DFT results

Task: estimate the r²SCAN result for Nb2Ba4TeO12 (space group R3m) (absolute temperature 600 K).
Answer: wavenumber below which vibrational modes carry 50% of the heat current 54 cm^-1 and wavenumber below which vibrational modes carry 90% of the heat current 195 cm^-1

Q: What does r²SCAN give for calcium hexafluorotitanate (space group Fm-3m) (+1% equibiaxial strain in (001))?
A: The V/N is 18 Å³ per atom.
Experimentally, unstrained CaTiF6 (R-3m) has a volume of 16.99 Å³/atom (diffraction).